| formula | space group | method | result | observed |
|---|---|---|---|---|
| TaVB3 | Cmcm | r2SCAN, harmonic | ratio of the lowest phonon gap's upper edge to its lower (1 if there is no gap) by r2SCAN 1.43; zero-point energy by r2SCAN 86.1 meV per atom; vibrational entropy at 298 K by r2SCAN 71.5 J/(mol K); harmonic heat capacity per volume at 298 K by r2SCAN 2.983 MJ/(m³·K) | - |
| orthorhombic RuS2 | Pnnm | r2SCAN, harmonic | ratio of the lowest phonon gap's upper edge to its lower (1 if there is no gap) by r2SCAN 1; zero-point energy by r2SCAN 55.8 meV per atom; vibrational entropy at 298 K by r2SCAN 58.5 J/(mol K) | RuS2 (Pa-3): standard entropy = 56.04 J/(mol K) (powder, 298.15 K, adiabatic calorimetry) |